According to r2SCAN, CeMg<sub>2</sub>Si<sub>2</sub> [P4/mmm, tetragonal] has a volume per atom of 21.0 Å³/atom. As measured, it has a volume of 20.83 Å³/atom (diffraction). According to PBEsol, InBN<sub>2</sub> [P-4m2, tetragonal] has a volume per atom of 9.9 Å³/atom.